DFT results

cubic Nb1 Ti1 V1 W1 (F-43m, #216), at 4.5 GPa by OFR2 → volume 15.3 Å³/atom
monoclinic Au3 La1 Ni2 Sb4 (Pc, #7) by r2SCAN+rVV10 → volume 21.1 Å³/atom
cubic Si (Ia-3, #206) by r2SCAN+rVV10 → volume 18.2 Å³/atom [experiment: volume = 18.26 Å³/atom (diffraction)]
EuNpO4 (C2/c) by r2SCAN+U → volume 13.4 Å³/atom
monoclinic Cd1 S3 Zn2 (Cc, #9) by DFT-r2SCAN → volume 21.3 Å³/atom
double perovskite Cs2NaFeCl6 (Fm-3m) by DFT (LDA) → volume 25.1 Å³/atom [experiment: volume = 27.64 Å³/atom (300 K, diffraction)]
hexagonal Ca1 O3 Pd1 (P6_3mc, #186) by SevenNet-0 (machine-learned potential) → volume 13.8 Å³/atom
Mg(SCN)2·4H2O (P21/c) by r2SCAN+rVV10 → volume 11.9 Å³/atom [experiment: volume = 12.83 Å³/atom (diffraction)]
Hg5BeSe2Te4 (P3m1) by MACE-MPA-0 (machine-learned potential) → volume 32.5 Å³/atom
monoclinic Au1 Cs1 Rb1 Sb1 (P2_1/m, #11) by r2SCAN+rVV10 → volume 38.7 Å³/atom
Tl3Sc2PaS6 (C2/m) by r2SCAN+rVV10 → volume 24.9 Å³/atom
YCu4Al8 (I4/mmm) by DFT-r2SCAN → volume 15.0 Å³/atom
C12H8N2O4S2 (C2/c) by r2SCAN+rVV10 → volume 10.9 Å³/atom
tetragonal Ba4 Cu1 O4 (P4/nmm, #129) by DFT-r2SCAN → volume 20.3 Å³/atom
orthorhombic La3 Ni6 Zn5 (Immm, #71) by DFT-r2SCAN → volume 16.9 Å³/atom
tetragonal Ag1 Hf2 Ta1 (P4/mmm, #123) by DFT-r2SCAN → volume 19.9 Å³/atom